Computed values

Ba₂Eu₃Si₇ (P6̄2m) by DFT-r2SCAN -> G 34.0 GPa, Young's modulus 84.2 GPa, lateral contraction ratio ν 0.24, ρ_calc 5.06 g cm⁻³, bulk modulus 53.7 GPa, Ranganathan–Ostoja-Starzewski anisotropy index 0.01
MoRuNi2 (Pmm2) by MACE-MPA-0 (machine-learned potential) -> bulk modulus 230 GPa
Ba₅Sb₄ (201) surface (Cmce), top layer a half-occupied layer of Ba, then Ba and 2 Sb, from the bulk band edges by DFT-HSE06 -> surface electron affinity (EA) 2.45 eV
WSeS (P-6m2), Nb on W's site, site 1a at 0 0 0 by r2SCAN+rVV10 with HSE06 band edges (remark: further charges may be stable) -> (0/-1) CTL above the VBM 0.09 eV, (0/-1) CTL below the CBM 1.09 eV
rock-salt sodium fluoride (Fm3̄m) by PET-OMat, harmonic, on a structure that the potential relaxed and DFT didn't (remark: without LO-TO splitting) -> highest Γ-point phonon frequency 228 cm^-1 [experimental value: highest zone-centre phonon = 250.5 cm⁻¹]
RbCdCl3 (Pnma), at 300 K by r2SCAN+rVV10 -> upper cut-off frequency enclosing 50% of the integrated spectral thermal conductivity κ(ω) 30 cm^-1, upper cut-off frequency enclosing 90% of the integrated spectral thermal conductivity κ(ω) 84 cm^-1
SrAl₂GeO₆ (C2/c), v(O) center, 8f site, fractional coordinates 0.14, 0.21, 0.7 by DD-RSH-CAM (remark: further charges may be stable) -> (+2/0) CTL above the VBM 4.88 eV, (+2/0) CTL below the CBM 3.25 eV
Ta₂Nb₂Mn (I4/mmm) by DFT-r2SCAN -> ω_p 6.28 eV, RMS Fermi velocity 5.71 ×10⁵ m/s, resistivity–mean free path product (ρλ) 7.46 ×10⁻¹⁶ Ω m², lowest free-carrier plasma energy 4.77 eV, largest principal value of ω_p 6.91 eV, best-axis ρλ 6.16 ×10⁻¹⁶ Ω m²
AlB2N2As (Fmm2) by r2SCAN+rVV10 (remark: doubtful) -> average electron effective mass 0.34 mₑ
MgHfO3 (R3c), electrons by HSE06 with spin–orbit coupling -> thermoelectric power at 600 K and a carrier density of 1e+18 cm⁻³ -775 uV/K, thermoelectric power at 600 K and a carrier density of 1e+19 cm⁻³ -577 uV/K, thermoelectric power at 600 K and a carrier density of 1e+20 cm⁻³ -385 uV/K, thermoelectric power at 600 K and a carrier density of 1e+21 cm⁻³ -213 uV/K
La₆LuScO₂ (Fm3̄m) by DFT-r2SCAN -> DOS near E_F (about ±0.2 eV) 0.786 states/eV per atom
ordered Hf₀.₂₅Zr₀.₇₅Au₂ (Immm) by DFT-HSE06 -> theoretical band gap E_g 0.00 eV